Computed values

Compound & Symmetry & Case & measured & Theory & Remark & Result \\
\hline
crystalline HfTl on amorphous Al2O3 with 2 O/nm² between them & - & - & - & r2SCAN with HSE06 band edges & a learned potential made the glass; doubtful & p-type Schottky barrier height 4.362 eV \\
Bi2CrInO6 & R3 & - & - & PBEsol & - & directionally averaged hole effective mass (harmonic mean) 2.993 m_0; Voigt–Reuss–Hill shear modulus 47.51 GPa; Young's modulus (Voigt–Reuss–Hill average) 126.2 GPa; C11 222.2 GPa; C12 139.7 GPa; C13 74.67 GPa \\
Mn2NiO4 & P1 & - & - & HSE06 & - & theoretical band gap Eg 1.49 eV \\
WC-type CMo & - & biaxially strained by +2% in the (10-10) plane & unstrained CMo (NaCl type, Fm-3m): band gap = 0 eV (a metal, no gap) & r2SCAN & - & theoretical band gap Eg 0.00 eV \\
Al4GaN5 & Immm & biaxially strained by -1.2% in the (001) plane & - & HSE06 & - & theoretical band gap Eg 4.63 eV \\
chalcopyrite ZnSiP2 & I-42d & - & - & r2SCAN & - & atomic volume 18.9 A^3/atom \\
Ca2Ge & Pnma & - & a = 7.734, b = 4.834, c = 9.069 Å (diffraction, on the paper's own axes) & HSE06 & - & unit-cell parameter a 7.706 Å; unit cell dimension b 4.841 Å; c 9.070 Å \\
P6Sc5Zr & C2/m & neutral zirconium-on-scandium antisite (Zr(Sc)) (site 2 of 3), relative to the pure elements, supercell of 36 atoms & - & r2SCAN & - & formation energy E_f 0.25 eV \\